DFT results

| Crystal | Symmetry | Case | experiment | Theory | Remark | Result |
|---|---|---|---|---|---|---|
| KUWO6 | Imma | - | - | r²SCAN+U | - | electron mass (along a) 0.65 m_e; electron mass (along c) 1.1 m_e; electron mass (along b) 2.2 m_e |
| La2RhN3(011) | Immm | terminated by half a layer of N, with La beneath | - | r²SCAN | - | work function 2.86 eV |
| scheelite ZrGeO4 | - | - | volume = 10.41 Å³/atom (diffraction) | r²SCAN+rVV10 | - | volume 10.4 Å³ per atom |
| ordered In1.5Al0.5O3 | R3 | under 9 GPa pressure | - | r²SCAN | - | mean electron mass 0.25 electron masses |
| In0.4375Ga0.5625As0.75P0.25/InAs1−xPx (x = 0.4375) heterojunction grown on InP(001) | - | - | - | HSE06 + SOC | - | electron barrier from the first layer into the second -0.106 eV; hole barrier from the first layer into the second 0.064 eV; calculated first layer's gap 0.808 eV; calculated second layer's gap 0.767 eV |
| In2Al2PBi3 | P3m1 | - | - | r²SCAN | - | lowest optical phonon at the zone centre (negative if imaginary) 22.75 cm⁻¹ |
| Sr2CaP2 | Ibam | carbon replacing phosphorus | - | r²SCAN+rVV10 with HSE06 band edges | - | transition level above valence band (+2/0) 0.37 eV; transition level below conduction band (+2/0) 1.59 eV; transition level above valence band (0/-1) 1.02 eV; transition level below conduction band (0/-1) 0.94 eV |
| Rb2MnTe2 | Ibam | - | - | r²SCAN | - | net moment 0.00 μB per atom |
| ScMoO4 | P2/c | - | - | r²SCAN | - | density 5.04 g/cm³; cohesive energy 6.31 eV/atom |
| LiBaBiTe | P4/nmm | - | - | r²SCAN+rVV10 | - | density 6.29 g/cm³; energy above competing phases -6 meV/atom; cohesive energy 3.51 eV/atom; states at Fermi level 0.11 per eV per atom |
| Ba2In2Bi2P | C2/m | - | - | r²SCAN+rVV10 | - | unscreened plasma energy of free electrons 4.55 eV; least unscreened plasma energy over polarisations 1.03 eV; lowest plasmon 10.48 eV; sunlight absorbed by an opaque piece 43 %; width of hyperbolic range 1.30 eV |
| Fe9Co2Ni | P4/mmm | - | - | SevenNet-0 (machine-learned potential) | - | volume 11.6 Å³ per atom |
| InSb2Te4 | R-3m | - | - | r²SCAN | - | superconducting gap 1.2 meV; gap spread 18 %; London penetration depth 120 nm; coherence length 34 nm; Sommerfeld coefficient with phonon enhancement 16 mJ/(K² mol of formula units); states of both spins at Fermi level 0.42 per eV per atom |
| CdZn2Se3 | Cc | indium replacing zinc | - | a hydrogen-like model (on r²SCAN+rVV10's band mass) | a hydrogen-like estimate | defect's donor level, below the conduction-band bottom 0.02 eV; defect's deepest level, from the nearer band edge 0.02 eV |
| Mg8Pt2In | C2/m | - | - | r²SCAN | - | states at the Fermi level per eV per atom of its element (Pt 5d) 0.091; states at the Fermi level per eV per atom of its element (In 5s) 0.060; states at the Fermi level per eV per atom of its element (In 5p) 0.60 |
| CaAg2Te2 | P-3m1 | - | - | r²SCAN and r²SCAN+rVV10 | - | highest polar longitudinal frequency 211 cm-1 |
| ThOsH6 | R-3m | - | - | HSE06 | doubtful: it includes the strain energy of another functional's geometry | energy of formation -0.49 eV per atom |
| Sn3HfS3Se5 | P3m1 | - | - | rev-vdW-DF2 | - | median energy of the optical transitions 3.803 eV |
| Sr2Pd2As | C2/m | - | - | r²SCAN+rVV10 | - | energy of formation -0.81 eV per atom |
| trigonal AlPO4(10-10)/trirutile Bi2MgO6(101) | - | - | - | r²SCAN+rVV10 with HSE06 band edges | - | valence offset (film less substrate) -2.47 eV; conduction offset (film less substrate) 4.30 eV |
| LaHfZrN3 | P21/m | - | - | r²SCAN | - | plasma frequency 2.30 eV; rms Fermi velocity 2.79 ×10⁵ m/s; resistivity times mean free path 31.7 ×10⁻¹⁶ Ω m²; lowest plasma frequency 2.22 eV; highest plasma frequency 2.35 eV; resistivity times mean free path along best axis 29.7 ×10⁻¹⁶ Ω m² |
| SbAs3Te6 | P21/m | - | - | r²SCAN+D4 | - | shear modulus 9 GPa; Young's modulus 23 GPa |
| Sr4IrZn3 | Pmm2 | - | - | r²SCAN | - | electrons per atom (filled shells, Ir 5d) 8.8; band centre from the Fermi level (filled shells, Ir 5d) -1.78 eV; electrons per atom (filled shells, Zn 3d) 10; band centre from the Fermi level (filled shells, Zn 3d) -7.28 eV |
| LiTi2O4 | C2/m | - | - | r²SCAN+U | - | mean Bader basin volume (Li) 3.0 Å³; mean Bader basin volume (Ti) 7.5 Å³; mean Bader basin volume (O) 14.1 Å³ |
| Y2MgSi2 | P4/mbm | - | - | r²SCAN | - | elastic constant (C11) 141 GPa; elastic constant (C12) 43.8 GPa; elastic constant (C13) 53.5 GPa; elastic constant (C33) 146 GPa; elastic constant (C44) 84.9 GPa; elastic constant (C66) 75.7 GPa |
| InGaZnO4 | P2/m | Sn on In's site next to interstitial F, an ordered alloy | - | HSE06 | Sn_In–F_i(+2) can rearrange into a lower defect; Sn_In–F_i can rearrange into a lower defect; shallow levels aren't counted | highest stable charge 2 e |
| Ba3SrIr2O9 | C2/c | - | - | r²SCAN | - | energy above hull 13 meV/atom; cohesive energy 5.32 eV/atom; density 7.38 g/cm³; formation energy with spin-orbit coupling -2.145 eV/atom |
| monolayer arsenene supported on Hf(0001) | - | - | - | r²SCAN+rVV10 | the sheet didn't stay whole | unrelaxed work of separation 3.41 J/m²; spacing 2.25 Å; work function of the contact 4.61 eV; change of vacuum level on adding the sheet -0.0633 eV |
| LaCuSbO | P4/nmm | - | - | r²SCAN | - | logarithmic mean energy of the phonons that couple in r2SCAN 6.3 meV; London penetration depth without defects in r2SCAN 71 nm; coherence length without defects in r2SCAN 655 nm; product of λ and the phonons' mean square energy in r2SCAN 79 meV² |
| α-MoB-type WB(112)/CuAu(101) interface | - | - | - | r²SCAN+rVV10 | - | work of separation 2.96 J/m²; work of adhesion (at most twice the metal's surface energy) 2.81 J/m²; contact angle 0 degrees; spacing 1.87 Å |
| LaCoAsN | P4/nmm | - | - | r²SCAN | - | net moment 0.15 μB per atom |
| ordered BaIn0.5Ga1.5 | Cm | - | - | r²SCAN | - | volume 27.6 Å³ per atom |